DFT results

According to r²SCAN+U, Y3CoO6 (Cmc21, No. 36) has a shortest Co–O distance of 1.82 angstrom and a shortest Y–O distance of 2.19 angstrom.
At the HSE03+SOC level, NaBiSn2O6 (R3, No. 146) shows a C13 of 72.42 GPa, a C33 of 194.6 GPa, a C44 of 70.71 GPa, a Voigt-Reuss-Hill Poisson ratio ν_VRH of 0.273, a speed of sound (longitudinal, polycrystalline) of 5.543 km s⁻¹ and a polycrystalline shear wave velocity of 3.098 km s⁻¹.
According to ensemble Monte Carlo (on r²SCAN's valleys corrected by HSE06, with an input set by hand), MgGeAs2 (I-42d, No. 122) (bands: hse06, direction: fastest, kelvin: 300, field: 100, length: 50, height: 0.55) (remark: with an input chosen by hand) has a maximum electron drift velocity of 1.77 10⁷ cm/s, a field required for 90% of maximum electron velocity of 7.3 kV/cm, a field strength at which the electron drift velocity vd peaks of 10 kV/cm, a relative decrease in electron velocity between the peak-velocity field and twice that field of 40 %, an electron drift velocity vd at E = 100 kV/cm of 0.43 10⁷ cm/s and an average electron energy at 100 kV/cm of 0.597 eV.
According to r2SCAN, a neutral copper vacancy (V_Cu) in alpha-BaCu2Se2 has a change in total supercell magnetisation on introducing a vacancy of 0.00 Bohr magnetons.
At the r2SCAN level, LaRh3P2 (C2/m, No. 12) shows a C11 of 279 GPa, a C12 of 116 GPa, a C13 of 134 GPa, a C22 of 253 GPa, a C23 of 134 GPa and a C33 of 246 GPa.
At the r2SCAN level, β-NaLiSO4 (P31c) shows a mean atomic volume of 11.7 Å3/atom. Experimentally, it has a volume of 11.83 Å³/atom (296 K, diffraction).
At the r²SCAN with spin–orbit coupling level, MnFe14Ge (Cmmm, No. 65) shows a spin-only magnetisation of 2.41 T.
At the r2SCAN level, Ba3YHf2O9 (P-3m1) shows a magnetic ordering (Curie) temperature of 75 K, a MFA critical temperature Tc of 100 K, a TCW of 100 K and a bandwidth of the spin-wave dispersion of 702 meV.